Computed values

β-cristobalite SiO2 (space group I-42d) by GGA-PBEsol → average volume per atom 15.2 Å³ per atom; vs measured: SiO2 (P3121): volume 12.56 Å³/atom (diffraction)
triclinic Ra(PF6)2 (space group P1) by r²SCAN+rVV10 → average volume per atom 13.8 Å³ per atom
hexagonal YIrAl (space group P-62m) by PET-OMat-S (machine-learned potential) → average volume per atom 19.3 Å³ per atom
tetragonal Zn6IrPt (space group P4/mmm) by GGA-PBEsol → average volume per atom 13.6 Å³ per atom
tetragonal TaNi6Ga (space group P4/mmm) by r²SCAN → average volume per atom 11.5 Å³ per atom
orthorhombic K3Al2(PO4)3 (space group Pna21) by r²SCAN → average volume per atom 15.5 Å³ per atom
wurtzite ZnSe (space group P63mc), -2.25% uniaxial strain along [1-100] by GGA-PBEsol → average volume per atom 22.2 Å³ per atom; vs measured: unstrained ZnSe (P63mc): volume 22.39 Å³/atom (diffraction)
monoclinic Mn3OF5 (space group C2/m) by r²SCAN+U → average volume per atom 12.2 Å³ per atom